DFT results

- CoFeO(PO₄) (space group No. 62): r²SCAN+U net spin moment 0.00 μB per atom
- SrRh₆Ge₃Si (space group No. 187): r2SCAN meta-GGA K_0 184 GPa
- Te₂SeO₇ (space group No. 31), F at the O position, 2a (0, 0.1, 0.13): r²SCAN+rVV10 with HSE06 band edges transition level (+1/−1) above E_v 1.51 eV, transition level (+1/−1) below E_c 3.04 eV
- CaMnF4 (space group C2/c): HSE06 hybrid DFT calculated E_g 5.37 eV
- Rh2Pt4Sb (space group C2/m): r2SCAN meta-GGA intraband plasma frequency 3.33 eV, Fermi velocity v_F (rms) 2.51 ×10⁵ m/s, resistivity–mean free path product (ρλ) 12.6 ×10⁻¹⁶ Ω m², lowest plasma frequency ω_p 2.46 eV, ħω_p (max) 3.82 eV, resistivity × MFP along the best axis 10.2 ×10⁻¹⁶ Ω m²
- AlB₂N₃ (space group No. 186), pressurized to 8 GPa: r2SCAN meta-GGA lattice parameter a 2.723 Å, length of lattice vector c 13.49 Å, calculated density 3.474 g/cm³, mean NN distance 1.587 Å, shortest Al–neighbor distance in the first coordination shell 1.749 Å, maximum first-shell bond length around aluminum 1.866 Å
- Y4C2SeS (space group R3m), 1 + 1 superlattice: DFT (PBEsol) (remark: doubtful: the gap is so narrow that the bands may be inverted) hole eff. mass (directional harmonic avg.) 0.593 m0
- hexagonal Ru₂B₃(10-10) on a tetragonal ZnGeAs₂(101) substrate: r²SCAN+rVV10 (remark: this method failed a lab check: work of separation) work per unit area to separate the interface into two free surfaces 2.02 J m⁻²
- RbKNaP (space group No. 186): DFT (PBEsol) (remark: without LO-TO splitting) top zone-centre optical mode 176 cm-1
- LiTa3O8 (space group C2/c), O vacancy, site 8f at 0.15 0.05 0.06: DD-RSH-CAM (remark: further charges may be stable) zero-phonon line for hole capture in charge state +1 4.72 eV, Franck–Condon shift for hole capture at charge +1 1.53 eV, mean phonon energy E_ph for capture of a hole by the +1 charge state 63 meV, lower bound on the Huang–Rhys factor S for hole capture in charge state +1 24.4, classical barrier ΔE_b for non-radiative hole capture in the +1 charge state 1.66 eV, emission peak energy for radiative hole capture in charge state +1 3.19 eV
- Mn₄NiPt₅ (space group No. 47): r2SCAN meta-GGA largest sphere-integrated spin magnetic moment 4.02 μB
- (001)-oriented BaRuO₄F surface (space group No. 2), terminated by 2 O, with Ru beneath: r2SCAN meta-GGA mean tensile surface stress (τ_11 + τ_22)/2 0.3 N/m
- Rb₂Sn(IO₃)₆ (space group No. 148): r2SCAN meta-GGA shear modulus 21.6 GPa, elastic modulus 51.2 GPa, lateral contraction ratio ν 0.19, calculated density 5.02 g/cm³, bulk modulus 27.0 GPa, Ranganathan–Ostoja-Starzewski anisotropy index 0.27
- Sc₂SnSb (space group No. 63): r2SCAN meta-GGA V/N 24.7 Å³/atom
- CaIn₂O₄ (space group No. 62), electrons in the conduction band: r²SCAN+SOC Seebeck coefficient S at T = 600 K and doping concentration 1e+18 cm⁻³ -422 uV/K, Seebeck coefficient S at T = 600 K and doping concentration 1e+19 cm⁻³ -230 uV/K, Seebeck coefficient S at T = 600 K and doping concentration 1e+20 cm⁻³ -79 uV/K
- Pt₂CuGa (space group No. 65): r2SCAN meta-GGA elastic constant C11 342 GPa, elastic constant C12 186 GPa, elastic constant C13 125 GPa, elastic constant C22 252 GPa, elastic constant C23 180 GPa, elastic constant C33 336 GPa
- ZrSn2O6 (space group P-31m): r2SCAN meta-GGA vibrational frequency with the highest IR intensity 463 cm-1, integrated intensity of the strongest infrared absorption band 3362 km/mol, total infrared intensity 9431 km/mol, maximum polar LO phonon wavenumber 712 cm-1
- C10H14O4Pt (space group P-1), at 4 GPa: rVV10 V/N 7.8 Å³/atom; vs expt.: C10H14O4Pt (P-1) at ambient pressure: volume 9.54 Å³/atom (200 K, diffraction)
- SrIn₂Se₄ (space group No. 70), missing Sr atom, Wyckoff position 8b at (0.12, 0.12, 0.62): r²SCAN+rVV10 with HSE06 band edges transition level (+2/0) above E_v 0.60 eV, transition level (+2/0) below E_c 1.96 eV, acceptor level (0/−1) above E_v 0.86 eV, acceptor level (0/−1) below E_c 1.69 eV, double acceptor level (−1/−2) above E_v 0.86 eV, double acceptor level (−1/−2) below E_c 1.69 eV
- Ba₃SrRu₂O₉ (space group No. 164): r²SCAN shifted to the HSE06 gap calculated onset energy in excess of the band gap E_g 0.34 eV, optical absorption edge at 10 μm⁻¹ (direct transitions only) 3.06 eV, direct optical absorption coefficient α at λ = 589 nm 0.00 per μm, ideal solar cell efficiency for a 0.5 μm thick absorber with direct absorption only 5.3 %
- Sr₆Te₃Se₂S (space group No. 12): r²SCAN+rVV10 m*_h,b 0.60 m0, effective hole mass 23° away from the [101] direction 0.61 m0, effective hole mass 18° away from the [10−1] direction 1.1 m0
- LaY₃O₆ (space group No. 206): r2SCAN meta-GGA maximum polar LO phonon wavenumber 605 cm-1
- ordered In₀.₇₅Ga₀.₂₅P₀.₂₅As₀.₇₅ (space group No. 8): BEEF-vdW (remark: doubtful: it includes the strain energy of another functional's geometry) heat of formation -0.22 eV per atom
- Ti₂W₃ (space group No. 166): PET-OMAD-S (machine-learned potential) heat of formation -0.07 eV per atom
- MnFePtNi₃ (space group No. 47), (2+2) SL: DFT (PBEsol) mean nearest-neighbour (NN) distance of manganese for a coordination number of 12 2.546 Å
- (11-20)-oriented LaPtAs surface (space group No. 187), 10.8-Å-thick slab: r2SCAN meta-GGA surface energy per unit area 1.21 J m⁻²
- Ba₂MnB₆O₁₂ (space group No. 148): r²SCAN+U pressure shift rate of the highest-frequency vibrational mode 5.1 cm-1/GPa, Gruneisen parameter of the highest phonon mode 0.19, minimum mode Grüneisen parameter for frequencies at or above 50 cm-1 -0.18, K 59 GPa
- K₂Zn₃O₄ (space group No. 15): r2SCAN meta-GGA per-axis rms displacement of K atoms from equilibrium at 0 K 0.060 Å, per-axis rms displacement of Zn atoms from equilibrium at 0 K 0.043 Å, per-axis rms displacement of O atoms from equilibrium at 0 K 0.060 Å
- Cu₃PO₄ (space group No. 215): LAK 589 nm reflectivity 12.61 %, n(589 nm) 2.066, optical constant k at λ = 589 nm 0.238, n(193 nm) 1.968, optical constant k at λ = 193 nm 0.733
- Y2PdSn2 (space group C2/m): r2SCAN meta-GGA V/N 24.4 Å³/atom
- Lu₄Zr₃O₁₂ (space group No. 1): r2SCAN meta-GGA electronic band gap at 300 K from the r2SCAN meta-GGA 3.75 eV
- ZnAlSb2 (space group I-42d): r²SCAN+rVV10 CIE 1976 lightness 45, CIELAB a* 2, CIELAB yellow-blue coordinate b* -25, chroma (C*_ab) 25